{"compound": "O8 Pt3 Sn1", "space_group": "C2/m, #12", "method": "PET-OMAD-S (machine-learned potential)", "bulk modulus K [GPa]": 201}
{"compound": "Li4 N17 Ti8 V4 Zn1", "space_group": "I4/m, #87", "method": "PBEsol", "bulk modulus K [GPa]": 243}
{"compound": "Al5 Co1", "space_group": "I4/mcm, #140", "method": "r²SCAN+rVV10", "bulk modulus K [GPa]": 111}
{"compound": "Ca3MgO", "space_group": "Pm-3m", "method": "PBEsol", "bulk modulus K [GPa]": 44}
{"compound": "ZrRh", "space_group": "Cmcm", "method": "r2SCAN", "bulk modulus K [GPa]": 173}
{"compound": "Bi2 Cs2 In1 Li1", "space_group": "Ibam, #72", "method": "r²SCAN+rVV10", "bulk modulus K [GPa]": 17}
{"compound": "V1 Zn4 Zr1", "space_group": "P6₃mc, #186", "method": "r2SCAN", "bulk modulus K [GPa]": 117}
{"compound": "CaPd6Ga4", "space_group": "P-6m2", "method": "r2SCAN", "bulk modulus K [GPa]": 135}
{"compound": "Mo1 Nb3", "space_group": "Fm-3m, #225", "observed": "Nb0.75Mo0.25 (alloy, Im-3m): bulk modulus 188.8 GPa (298 K, ultrasonic pulse superposition)", "method": "r2SCAN", "bulk modulus K [GPa]": 197}
{"compound": "Ca1 Ga2 N4 Si1", "space_group": "I-42m, #121", "method": "r2SCAN", "bulk modulus K [GPa]": 161}
{"compound": "beryllium aluminate (BeAl₂O₄)", "space_group": "Fd-3m, #227", "observed": "BeAl2O4 (chrysoberyl, Pnma): bulk modulus 240 GPa (single crystal, 298 K, adiabatic)", "method": "r2SCAN", "bulk modulus K [GPa]": 228}
{"compound": "SrZnB2O5", "space_group": "C2", "method": "SevenNet-0+D3(BJ) (machine-learned potential)", "bulk modulus K [GPa]": 60}